Calculated properties

DFT-r2SCAN predicts that a neutral Te vacancy in Gd2Zn(SO4)2(TeO3)2 in P-1 (Te-rich) has an unrelaxed defect formation energy of 10.06 eV and a net moment change of 0.0 μ_B. DFT-HSE06 gives MgSiO3 post-perovskite in Cmcm (at 4.5 GPa) a volume per atom of 7.9 A^3/atom. When MgSiO3 (Pbca) at ambient pressure is measured, the volume is 10.39 Å³/atom (diffraction). DFT-r2SCAN predicts that CeIrSn in P-62m (remark: metallic, and in good metals electrons carry most of the heat) has a bulk/shear modulus ratio of 2.34, a speed of longitudinal sound waves of 4.14 km s⁻¹, a transverse acoustic velocity of 2.16 km s⁻¹, an average speed of sound of 2.41 km s⁻¹, a ΘD of 257 K and a minimum lattice thermal conductivity κ_min of 0.60 W m⁻¹ K⁻¹. DFT-HSE06 gives a N_S center in alpha-SnS in Pnma a (0/−1) CTL above the VBM of 0.00 eV and a (0/−1) CTL below the CBM of 1.18 eV. DFT-r2SCAN predicts that Ti2Sn3 in Cmce has a volume per atom of 20.9 A^3/atom. DFT-r2SCAN gives Y₃Ir₆P₅ in Pmmn a g(EF) of 0.33 per eV per atom. DFT-r2SCAN predicts that the (001) surface of Sc2Nb in C2/m (ending in Sc over ScNb) has a displacement of surface scandium atoms away from the middle of the slab of -0.16 Å. DFT-r2SCAN predicts that Hf₅Sn₃ in P6₃/mcm has a magnetic moment per atom of 0.00 μ_B/atom. DFT-r2SCAN predicts that NiRuGe₂ in Pmc2₁ has a shortest Ni–Ge distance of 2.36 Å and a shortest Ru–Ge distance of 2.43 Å. DFT-r2SCAN gives a neutral V_Bi center in AgBiCl₄ in C2/c (Bi-rich chemical potentials) a formation energy of 4.76 eV. DFT-r2SCAN predicts that Ba₃Lu₂O₅Te in P4/mmm has a formation energy of -3.19 eV/atom. DFT-r2SCAN predicts that La₃Pd₈Zn in R3m has an average imaginary part of the interband relative permittivity (800–2500 nm) of 34.